When Sc6UO12 (R-3) is calculated with DFT-r2SCAN, the cell volume per atom is 11.9 Å³ per atom.
When U3Sb4 (I-43d) is calculated with DFT-r2SCAN, the cell volume per atom is 28.4 Å³ per atom. As measured, it has a volume of 27.02 Å³/atom (diffraction).
We ran DFT-r2SCAN on Pb7NbSe2 (P3m1) and found that its cell volume per atom is 28.5 Å³ per atom.
We ran DFT-r2SCAN on PbSr3S4 (I4/mmm) and found that its cell volume per atom is 27.4 Å³ per atom.